First-principles data

| compound | space group | case | method | result | expt. |
|---|---|---|---|---|---|
| CuInSeS | Cc, #9 | Tb incorporated on the In sublattice, defect formation energy minimized over growth conditions | r2SCAN with HSE06 band edges | formation energy (charge 0, Fermi level at VBM) 1.17 eV | - |
| monoclinic Y$_{6}$SbSe$_{5}$ | C2/m | - | r2SCAN+rVV10 | 400–700 nm absorption cross section per volume of a sphere in water in the small-particle limit 31 μm²/μm³; 700–1350 nm absorption cross section per volume of a sphere in water in the small-particle limit 12 μm²/μm³ | - |
| BaMg2P2 | P-3m1 | (11-20) surface, against: water | band alignment (HSE06, as a correction to r2SCAN+rVV10) | HSE06 driving force for photocatalytic H₂ evolution at pH 7 1.43 eV; band-edge overpotential for oxygen evolution χ(O₂) at pH 7 (HSE06) -0.88 eV; lower of the HSE06 driving forces for hydrogen and oxygen evolution at pH 7 -0.88 eV | - |
| Lu2O3 | Ia-3 | - | vdW-DF-cx | theoretical E$_{gap}$ 3.61 eV | band gap 5.5 eV (optical edge) |
| Rb4PbO4 | P-1 | - | r2SCAN | effective mass of electrons 0.54 mₑ | - |
| cubic Fe$_{2}$CrSi (110) surface | Fm-3m | terminated by Fe$_{2}$CrSi over Fe$_{2}$CrSi | r2SCAN | outward relaxation of surface Fe atoms relative to the slab center 0.09 Å; outward relaxation of surface Si atoms relative to the slab center -0.05 Å; outward relaxation of surface Cr atoms relative to the slab center 0.05 Å | - |
| monoclinic W$_{3}$MoS$_{4}$O$_{4}$ | Pm | - | HSE06+D3(BJ) | theoretical E$_{gap}$ 1.26 eV | - |
| Y5Si0.75Sn2.25 | P63/mcm | random alloy | r2SCAN | mean atomic volume 27.7 Å³ per atom | - |